formula, space group, system, method, remark, enthalpy of formation [eV atom⁻¹], measured
tetragonal Au5Pt4, I4/mmm, -, r2SCAN, -, 0.06, -
rhombohedral Mo6TlSe8, R-3, -, r2SCAN, -, -0.60, -
spinel ZnGa2O4, Fd-3m, -, HSE06, -, -1.89, -
PKU-5 (Al4B6O15), -, -, r2SCAN+rVV10, -, -2.92, -
tetragonal Zn5Ni4Mg, P4/mmm, -, r2SCAN, -, -0.20, -
rhombohedral PaScCd2O6, R3, -, r2SCAN, -, -2.79, -
orthorhombic Ga4Ba3, Immm, -, r2SCAN, -, -0.50, -
tetragonal Pt2ZrGe3, I4/mmm, -, PBEsol, -, -0.55, -
rhombohedral Pt6Mg8Sc, R-3, -, r2SCAN, -, -0.81, -
tetragonal Cs2ThAs2O8, I41/amd, -, r2SCAN, -, -2.30, -
monoclinic AlZnLa, C2/m, -, HSE06, doubtful: it includes the strain energy of another functional's geometry, -0.50, -
orthorhombic MoYN3, Cmcm, -, PBEsol, -, -1.00, -
orthorhombic Am3AsSe2, Immm, -, r2SCAN+rVV10, -, -1.89, -
PdCuIn, I4mm, -, r2SCAN, -, -0.28, -
Zr2TaVGe2, Immm, -, PBEsol, -, -0.73, -
tetragonal BiInCa4, P4/mmm, -, r2SCAN, -, -0.68, -
B2 RhGa, Pm-3m, -, LDA, -, -0.71, "formation enthalpy = -146.4 kJ/mol (powder, high-temperature direct synthesis calorimetry)"
tetragonal GaAg3Te4, I-42m, -, MS1, doubtful: it includes the strain energy of another functional's geometry, -0.13, -
Sr2Ga3Si, P-6m2, -, r2SCAN, -, -0.57, -
triclinic Re2SSeTe2, P-1, "isolated sheet, 1L nanosheet", r2SCAN+D3(BJ), -, -0.29, -
orthorhombic ZnMgSb2, P212121, -, r2SCAN+rVV10, -, -0.19, -
orthorhombic Cr3VB2, Fmm2, -, LAK, doubtful: it includes the strain energy of another functional's geometry, -0.12, -
Ni2CrWO8, Pmma, -, r2SCAN, -, -1.77, -
triclinic SnPbTe2, P-1, P-1 site ordering, PET-OMat-S (machine-learned potential), doubtful: it includes the strain energy of another functional's geometry, -0.31, -
tetragonal RhIr2Fe, I4/mmm, -, PET-OMat-S (machine-learned potential), -, -0.05, -
tetragonal Bi4AgMg3Ba2, P-4m2, -, r2SCAN+rVV10, -, -0.59, -
AlScO3 perovskite, Pnma, -, optB88-vdW, -, -3.59, -
orthorhombic PdLa3, Pnma, -, SevenNet-l3i5 (machine-learned potential), -, -0.45, -
cubic Na2Te, Fm-3m, -, revPBE, -, -0.95, "formation enthalpy = -349.4 kJ/mol, or -1.207 eV/atom (298 K)"
rhombohedral Cu2NiP, R3m, -, r2SCAN, -, -0.14, -
rhombohedral AlSc2YS6, R3, -, r2SCAN, -, -1.93, -
TlPbNpBr6, Cc, -, r2SCAN+rVV10, -, -1.39, -